formula  space group  case  theory  remark  calculated energy gap [eV]  experimental value
Ba3V2O7  I4/mmm  -  GW (G₀W₀@HSE06)  -  2.40  -
orpiment (As2S3)  P21/c  on the r2SCAN+rVV10 structure  QSGW with the vertex  -  3.15  band gap = 2.5 eV (monoclinic)
Bi2CuO4 (copper bismuth oxide)  P4/ncc  -  DFT-HSE06  not the ground state  2.53  band gap = 1.72 eV (JCPDS 84-1969 phase, powder, UV-vis diffuse reflectance)
Al2 As3 B1  I-4m2  +0.75% biaxial strain in the (001) plane  DFT-HSE06  -  1.56  -
K1 La1 O6 Zr2  Imm2  -  DFT-HSE06  -  5.28  -
alpha-nickel molybdate  -  +1.6% biaxial strain in the (001) plane  DFT-PBEsol  -  0.99  unstrained NiMoO4 (monoclinic alpha-NiMoO4, C2/m): band gap = 2.35 eV (powder, UV-Vis absorption)
As2 In4 P1 Sb1  I-4  -  HISS+SOC  -  0.72  -
Tl2BaSnTe4  I-42m  -  DFT-HSE06  -  0.84  -
SrCaAuP  F-43m  -  DFT-HSE06  -  0.79  -
A15 V3Pt  -  -0.75% uniaxial strain along [110]  HISS  -  0.00  unstrained V3Pt (Pm-3n): band gap = 0 eV (a metal, no gap)
Al1 Ga1 Se2  P-6m2  -1% biaxial strain in the (0001) plane  DD-r²SCANH  -  2.35  -
Ba1 H6 Ir1 Na1  F-43m  -  revTPSS  -  3.34  -
KCrS2  R-3m  -  DFT-HSE06  -  2.50  -
Cl2 H1 I1 Rb4  Cmmm  -  RS-DDH  -  6.60  -
BaBiF7  Pa-3  -  DFT-HSE06  -  4.27  -
Ag5F4Br  I4/m  -  DFT-HSE06  -  1.52  -
Al1 As3 Ga5 Sb3  P3m1  -  SCAN  -  0.00  -
Na1 Sb1 Te2  Amm2  P1 order with 50% unlike pairs  DFT-r2SCAN  -  0.67  Na1 Sb1 Te2 (alloy, Fm-3m): band gap = 0.47 eV
Bi2 Na4 Sr1  R-3m  -  G0W0 with spin-orbit coupling  -  0.60  -
Ir1 K2 O6 Zr1  Fm-3m  -  DFT-HSE06  -  0.70  -
BaMoO4 (barium molybdate)  C2/m  -  DFT-HSE06  -  5.39  BaMoO4 (scheelite, I41/a): optical gap = 4.47 eV (powder, ball-milled 30 min at 850 rpm, crystallite size 27 nm, UV-Vis absorption)
Ta2WCo9  P-3m1  -  DFT-r2SCAN  -  0.00  -
Mg1 S2 Se1 Zn2  P3m1  on the lattice of CdZn2S2Se  GW (G₀W₀@HSE06)  -  3.28  -
Al3 Rh2 Ru1  P-3m1  on the lattice of RuNi2Al3  LDA (VWN)  -  0.00  -